Computed values

We ran PBEsol on VGeSi (space group I4mm) (using the WGeSi cell parameters) and found that its calculated E_gap is 0.00 eV.
When Sr₂AlHO₃ (space group I4mm) is calculated with r2SCAN, the distance to the convex hull is 20 meV atom⁻¹, the E_coh per atom is 5.24 eV atom⁻¹ and the ρ is 4.61 g cm⁻³.
When indium at the hafnium position in a-HfO₂ (mean value for the sites sampled) is calculated with HSE06 (remark: this method missed its lab check; a learned potential made the glass; only 1 of 6 sites gave a value), the unrelaxed charge transition level from E_VBM, -1 → 0 in the -1 geometry is -0.03 eV and the -1 → 0 charge transition level below the conduction band bottom, atoms fixed in the relaxed structure of charge state -1 is 5.78 eV.
When BaSbS2F (space group P4/nmm) is calculated with r2SCAN, the EFG V_zz (Ba) is 0.53 ×10²¹ V/m², the η_Q(Ba) is 0.00, the Ba quadrupolar coupling magnitude is 3.00 MHz, the highest zero-field quadrupole resonance frequency of the Ba nuclei is 1.50 MHz, the EFG V_zz (Sb) is -28.4 ×10²¹ V/m² and the η_Q(Sb) is 0.00.
When Sc4Zr2Bi2ON (space group I4/mmm) is calculated with PBEsol+SOC, the electronic DOS in a window of about ±0.2 eV centered on the Fermi energy is 0.874 states/eV per atom.
When SrCo4B4 (space group P42/n) is calculated with r2SCAN, the density of states at the Fermi energy is 0.32 per eV per atom.
We ran PBEsol on TaAl₄ (space group R3̄m) and found that its c-axis resistivity–mean free path product is 17.42 10⁻¹⁶ Ω m².
We ran PBEsol+SOC on YScInGa (space group F4̄3m) and found that its electronic DOS in a window of about ±0.2 eV centered on the Fermi energy is 0.556 states/eV per atom.
When HoBi(AsO4)2 (space group I-4m2) is calculated with HSE06 (remark: 4f levels left out), the calculated E_gap is 4.71 eV.
We ran r2SCAN+rVV10 on K6CrP4 (space group P63mc) and found that its average Bader volume of K is 23.1 Å3, its average Bader volume of Cr is 11.8 Å3 and its average Bader volume of P is 42.1 Å3.
When CsNa2I3 (space group Immm) is calculated with r2SCAN+rVV10, the effective mass of holes in the b direction is 1.0 m₀, the m_h* along a is 2.1 m₀ and the hole effective mass along c is 2.1 m₀.
We ran RPA@r2SCAN on CaBi2S4 (space group R-3m) and found that its formation energy is -1.04 eV atom⁻¹.
We ran r2SCAN on GaVSi₂₂O₄₈ (space group C2) and found that its V/N is 12.8 Å³ per atom.
When Cu2AlBS4 (space group I-4) (-0.8% biaxial strain in the (001) plane) is calculated with PBEsol, the softest optical mode frequency at q = 0 (negative if unstable) is 91.25 1/cm.
When TaSb₃O₇ (space group C222₁) is calculated with derived from a search for surface states (r2SCAN) (remark: the crystal distorts in a learned potential), the surface-to-bulk band gap ratio (semilocal DFT) is 100 %.
When Li₂CeCoF₈ (space group Cmmm) is calculated with r2SCAN+U, the on-site magnetic moment m_Co is 2.61 μ_B.
When BaMg₂Al₂N₄ (space group Cm) is calculated with r2SCAN, the highest linear electro-optical (Pockels) coefficient is 2.50 pm/V, the maximum electro-optic figure of merit n³r is 28.9 pm/V and the maximum electro-optic figure of merit n³r/ε (ε along the field) is 2.17 pm/V.
When electron transport in Ge₄SeS₃ (space group Pm) is calculated with HSE06+SOC, the Seebeck coefficient at 300 K and a carrier concentration of 1e+18 cm⁻³ is -469 uV/K, the Seebeck coefficient at 300 K and a carrier concentration of 1e+19 cm⁻³ is -271 uV/K, the Seebeck coefficient at 300 K and a carrier concentration of 1e+20 cm⁻³ is -83 uV/K and the Seebeck coefficient at 300 K and a carrier concentration of 1e+21 cm⁻³ is -33 uV/K.
We ran r2SCAN on Ba₃MgIn₂ (space group P4/mmm) and found that its V/N is 39.8 Å³ per atom.
We ran r2SCAN+rVV10 on Ba₃Fe₂O₆ (space group I4/mmm) and found that its V/N is 15.3 Å³ per atom.
We ran r2SCAN on EuClF (space group P4/nmm) and found that its distance to the convex hull is 182 meV atom⁻¹, its E_coh per atom is 4.77 eV atom⁻¹ and its ρ is 5.27 g cm⁻³.
We ran r2SCAN+U+rVV10 on Cs2MoI4Cl2 (space group P-1) and found that its on-site magnetic moment m_Mo is 2.12 μ_B.
We ran r2SCAN+rVV10 on amorphous Al60Ba40 oxide (remark: a learned potential made the glass; this method failed its lab check; its conductivities tend to be low) and found that its k_AF (T = 600 K) is 0.748 W/m·K.
We ran r2SCAN on Li₂BaMg₂Ge₂ (space group R3̄m) and found that its V/N is 22.8 Å³ per atom. In experiments on it, the volume is 22.88 Å³/atom (298 K, diffraction).